{"formula": "P4 Ru1 V1 W2", "sg": "Pc", "case": "no spin", "xc": "r2SCAN", "D_calc [g/cm3]": 9.57, "cohesive energy of the solid [eV per atom]": 5.60, "electronic density of states at the Fermi level N(EF) [per eV per atom]": 0.511}
{"formula": "chromium(III) fluoride", "sg": "R-3c", "case": "element: Cr", "xc": "r2SCAN+U+V", "average linear-response Hubbard U (r2SCAN) [eV]": 5.60, "mean extended Hubbard parameter V for metal–ligand pairs (r2SCAN, linear response) [eV]": 1.31}
{"formula": "rock-salt BaSe", "sg": "Fm-3m", "case": "-3% uniaxial strain along [111], other dimensions held", "xc": "PBE0", "calculated band-gap energy [eV]": 3.38, "experimental value": "unstrained BaSe (Fm-3m): band gap 3.7 eV"}
{"formula": "(0001)-oriented tantalum oxynitride surface", "sg": "R-3m", "xc": "r2SCAN+D4", "surface energy [J m⁻²]": 0.13}
{"formula": "Ca1 Na1 O4 Sb1", "sg": "P2/m", "case": "compare: mixture", "xc": "LDA", "LDA equilibrium volume [Å³ per atom]": 12.21, "E_f (LDA) [eV per atom]": -2.343}
{"formula": "Hf1 N2 Zr1", "sg": "P4/mmm", "xc": "r2SCAN", "density of states within about 0.4 eV of the Fermi energy [states/eV per atom]": 0.310}
{"formula": "zinc-blende gallium nitride", "case": "temperature: 300, bands: hse06, carriers: electrons, doping: 19", "xc": "perturbation theory (r2SCAN)", "ε∞ (AMSET input)": 5.5}
{"formula": "MnV2O6", "sg": "C2", "xc": "r2SCAN+U", "maximum local magnetic moment [μB]": 3.96, "magnetization [T]": 0.00, "energy change from FM to the most stable non-FM ordering [meV per magnetic atom]": -3}
{"formula": "K3Zn8Sb6As2", "sg": "I4/mmm", "xc": "r2SCAN+rVV10", "D_calc [g/cm3]": 5.35, "cohesive energy of the solid [eV per atom]": 2.32, "electronic density of states at the Fermi level N(EF) [per eV per atom]": 0.312}
{"formula": "K3Ta3O6(BO3)2", "sg": "P-62m", "xc": "HSE06", "calculated band-gap energy [eV]": 4.25, "experimental value": "band gap 4.2 eV (powder)"}
{"formula": "Ag3 In1 Te4 Tl2", "sg": "Pmn2_1", "xc": "PBEsol", "D_calc [g/cm3]": 7.89}
{"formula": "cobalt monoboride", "sg": "Pnma", "xc": "time-dependent r2SCAN", "energy of the dominant peak in the electron energy-loss spectrum from time-dependent DFT [eV]": 27.3}
{"formula": "Li1 N2 Re1", "sg": "R3m", "xc": "r2SCAN", "calculated band-gap energy [eV]": 0.39}
{"formula": "Li2 Lu1 O4 Tl1", "sg": "Pmc2_1", "xc": "r2SCAN", "magnetization M [μ_B/atom]": 0.00}
{"formula": "C2 N7 Na5", "sg": "I4/mmm", "xc": "the Bethe-Salpeter equation (on r2SCAN's bands)", "Bethe-Salpeter binding energy Eb of the first singlet exciton [eV]": 1.661, "energy of the first bright exciton relative to the lowest singlet [meV]": 1015, "total oscillator strength of the first bright excitonic transition [per nm³]": 1.68, "polarization-maximized oscillator strength of the lowest bright excitonic transition [per nm³]": 2.5, "singlet–triplet energy gap ΔEST [meV]": 1111.7}
{"formula": "NaMnRuBr6", "sg": "P312", "xc": "r2SCAN+U+rVV10", "maximum local magnetic moment [μB]": 4.57, "magnetization [T]": 0.00, "energy change from FM to the most stable non-FM ordering [meV per magnetic atom]": -6.1}